N-niobia was studied in hybrid DFT (HSE06), where its calculated electronic band gap equals 3.05 eV. When Nb2O5 (amorphous) is measured, the band gap is 3.4 eV.
defect chalcopyrite CdGa2Te4 (space group I-4) was studied in HSE06@PBE, where its calculated electronic band gap equals 1.74 eV.
Within r2SCAN+rVV10, Ca₃La₈N₉H₂ (space group C2/m, monoclinic) is found to have a calculated electronic band gap of 0.00 eV.
Within hybrid DFT (HSE06), CaAgP (space group P6₃/mmc, hexagonal) is found to have a calculated electronic band gap of 0.83 eV.
Sr₂BN₂(N₃) (space group P4/mmm, tetragonal) was studied in hybrid DFT (HSE06), where its calculated electronic band gap equals 3.07 eV.
Within DFT (r2SCAN), SrPtCd2 (space group Cmcm) is found to have a calculated electronic band gap of 0.00 eV.
Na₂ZrS₃ (space group C2/m, monoclinic) was studied in rev-vdW-DF2, where its calculated electronic band gap equals 1.34 eV.
Within G0W0 with spin-orbit coupling, SrSnGeSe4 (space group Ama2) is found to have a calculated electronic band gap of 2.14 eV.
Within hybrid DFT (HSE06), double perovskite lanthanum magnesium titanate is found to have a calculated electronic band gap of 3.33 eV.
Rb2Sb3 (space group Fmmm) was studied in r2SCAN+rVV10, where its calculated electronic band gap equals 0.24 eV.
Within hybrid DFT (HSE06), BaAg₂GeS₄ (space group I4̄2m, tetragonal) is found to have a calculated electronic band gap of 1.65 eV. Experimentally, it has a band gap of 2.02 eV (powder, UV-Vis-NIR diffuse reflectance).
Cu2Sb-type MnAlGe (space group P4/nmm) was studied in DFT-PBE, where its calculated electronic band gap equals 0.00 eV. Experiment gives MnAlGe (P4/nmm) a band gap of 0 eV (metallic, no gap).